DFT results

Crystal  Space group  System  Method  Result  experiment
ErRhSi  Pnma  -  r²SCAN  mass density 9.44 g/cm3; density of states at the Fermi level 0.39 per eV per atom  -
HfNbC$_2$  P4/mmm  on the lattice of TaNbC2  r²SCAN  density of states N(E) averaged over approximately E$_F$ ± 0.2 eV 0.267 states/eV per atom; Fermi-surface average of v$_F$ 7.786 10⁵ m/s  -
WIrB  Pnma  -  r²SCAN  atomic volume 11.9 Å³ per atom  -
BeB$_2$O$_4$  R$\bar{3}$  -  r²SCAN  self-trapping energy E$_{ST}$ of a hole 0.93 eV; depth of the in-gap state of the self-trapped hole 2.39 eV  -
gallium phosphide  -  -1% biaxial strain in the (111) plane  GGA-PBEsol  lowest zone-centre optic mode frequency (negative when imaginary) 361.1 1/cm; mean clamped-ion dielectric constant 10.54; direction-averaged n(0) 3.246  unstrained GaP (F-43m): refractive index 3.3 (at 1-2 THz); unstrained GaP (cubic, F-43m): electronic permittivity 9.1
LiLuSn  F-43m  -  r²SCAN  modulus of elasticity in shear 23 GPa; elastic modulus (E) 59 GPa  -
Li$_2$YReO$_6$  R3  -  r²SCAN  maximum electromechanical coupling coefficient k_t² 2.4 %; maximum longitudinal piezoelectric coefficient d$_{33}$ 6.1 pC/N; highest longitudinal piezoelectric stress constant 1.02 C m⁻²; maximum effective transverse piezoelectric coefficient e$_{31}$,f 1.13 C m⁻²; piezoelectric voltage coefficient g$_{33}$ along the direction of its maximum 25.3 mV m/N; max. harvester FoM e$_{31}$,f²/ε 4.8 GPa  -
lithium nitrate  R$\bar{3}$c  +2.4% biaxial strain in the (0001) plane, other dimensions held  HSE06@PBE  calculated E$_g$^dir 5.591 eV  -
rock-salt lead selenide  -  -  LDA  VRH shear modulus G 31.68 GPa; VRH-averaged elastic modulus E 80.83 GPa; elastic stiffness c11 152.0 GPa; elastic stiffness c12 14.18 GPa; elastic stiffness c44 17.69 GPa; Poisson's ratio (Voigt–Reuss–Hill average) 0.276  shear modulus 26.2 GPa (isotropic average of measured elastic constants), Young's modulus 64.3 GPa (polycrystal, PECS sintered, resonant ultrasound spectroscopy), C11 123.7 GPa (300 K), C12 19.8 GPa (rock salt, 195.8 K), C44 15.9 GPa (rock salt, 298 K), Poisson's ratio 0.28
RbFeF4  I-42m  -  r2SCAN+U  atomic volume 20.3 Å³ per atom  RbFeF4 (Pbcm): volume 15.10 Å³/atom (diffraction)
TlInI$_2$  Fm$\bar{3}$m  -  HSE06+D3  formation energy -0.55 eV/atom  -
Cd6PtO8  Fm-3m  -  a calculation of effective masses (r2SCAN on HSE06's structure, without spin-orbit coupling)  hole effective mass in the lightest direction 1.35 mₑ; largest principal effective mass of holes 1.35 mₑ; splitting between the top two valence bands at the VBM 0.00 eV; minimum interband spacing to the next-higher band over near-edge electron states 3.12 eV; minimum splitting between the top two valence bands near the VBM 0.00 eV; average effective mass of the heavier carrier (r2SCAN) 1.35 mₑ  -
ordered K$_{0.8}$Na$_{0.2}$Cl  I4/m  at 2 GPa  GGA-PBE  static k value 5.9  -
In$_2$NSb  R3m  -  r2SCAN+SOC  density of states N(E) averaged over approximately E$_F$ ± 0.2 eV 0.275 states/eV per atom  -
bromine monochloride  Cmcm  -  HSE06+D3  calculated E$_g$ (direct) 3.23 eV; mass density 3.30 g/cm3; formation energy ΔE$_{cp}$ relative to the most competing phases 19 meV per atom  -
Sr$_3$Zn$_5$  Fdd2  -  r²SCAN  magnetization M 0.00 Bohr magnetons per atom  -
AcRh$_2$B$_2$  Fddd  (110) surface  r²SCAN  surface energy per unit area 1.31 J m⁻²  -
Y$_2$MgB$_6$  R$\bar{3}$m  -  PET-OMAD-S (machine-learned potential)  formation energy -0.44 eV/atom  -
ScYAlN$_3$  P3m1  -  GGA-PBEsol  calculated E$_g$^dir 1.403 eV  -
LaPtGe  I4$_1$md  -  r2SCAN+rVV10  atomic volume 22.8 Å³ per atom  -
MgCdS2  P3m1  -1.5% uniaxial strain along [0001]  RPBE  strain energy 1.079 meV per atom; axial stress under uniaxial loading (tensile positive) -0.878 GPa  -
aluminum antimonide  -  -  GGA-PBE  atomic volume 30.4 Å³ per atom  volume 28.86 Å³/atom (diffraction)
cesium silver antimony chloride double perovskite  -  -  GGA-PBEsol  lowest zone-centre optic mode frequency (negative when imaginary) 18.60 1/cm  -
TaHfC$_2$  P$\bar{3}$m1  -  PET-OMAD-S (machine-learned potential)  formation energy -0.42 eV/atom  -